1. Zr2Al3 in Fdd2: r2SCAN meta-GGA principal EFG component V$_{zz}$ at the Zr site -2.64 ×10²¹ V/m², η of the EFG at Zr 0.49, magnitude of the Zr quadrupole coupling constant 11.2 MHz, highest Zr NQR frequency 3.22 MHz
2. SrHfGe2O7 in C2, (100) surface, ending in GeO over O: r2SCAN meta-GGA E$_{surf}$ 1.39 J m-2
3. LaPd$_{5}$ in P6/mmm, hexagonal: r2SCAN meta-GGA superconducting Tc (mu* = 0.10) 3.1 K, superconducting Tc (mu* = 0.16) 1.6 K
4. LiPu$_{2}$Br$_{6}$ in P$\bar{3}$1m, trigonal: r2SCAN+rVV10 magnetic moment on the plutonium atom 5.19 μ_B
5. CrSiTe$_{3}$ in R$\bar{3}$, rhombohedral: rev-vdW-DF2 calculated band-gap energy 0.41 eV; vs measured: band gap = 0.4 eV (layered rhombohedral R-3, single crystal, 300 K, UV-visible absorption)
6. Al2GeTe in I-42d, (110) surface: r2SCAN+rVV10 valence band maximum below the vacuum level 5.05 eV
7. Ca$_{4}$GeN$_{4}$ in P2$_{1}$/c, monoclinic, Mg interstitial ($\mathrm{Mg_{i}}$): r2SCAN, against HSE06's band edges distance of the deepest charge transition level from the closer band edge 0.53 eV
8. PtIrS$_{4}$ in C2/m, monoclinic: r2SCAN+rVV10 shear modulus 44.9 GPa, elastic modulus (E) 112 GPa, Poisson's ratio 0.25, ρ 8.19 g/cm3, inverse volume compressibility 59.6 GPa, A^U 2.1
9. (011)-oriented orthorhombic PdGe surface, top layer Ge, then Pd: r2SCAN meta-GGA mean of the two principal surface stresses (tension positive) 0.3 N/m
10. B11 TiAg in P4/nmm: r2SCAN meta-GGA average on-site IFC (Ti) 151 N/m, average on-site IFC (Ag) 81 N/m
11. PdSe in P4$_{2}$/mbc, tetragonal, O replacing Se ($\mathrm{O_{Se}}$), 8g (0.4, 0.9, 0.25), in the defect's most favourable growth limit: r2SCAN with HSE06 band edges defect formation energy with E$_{F}$ halfway between the VBM and CBM 0.85 eV
12. LaIrPt in Imma, orthorhombic: DFT (PBEsol) N(E) within ~0.2 eV of E$_{F}$ 0.660 states/eV per atom, modulus of rigidity (Hill average) 73.32 GPa, Young's modulus (Voigt–Reuss–Hill average) 193.8 GPa, Drude plasma energy ħω_p averaged over directions 3.766 eV, bulk resistivity × MFP, directional mean 14.38 10⁻¹⁶ Ω m², ν$_{VRH}$ 0.321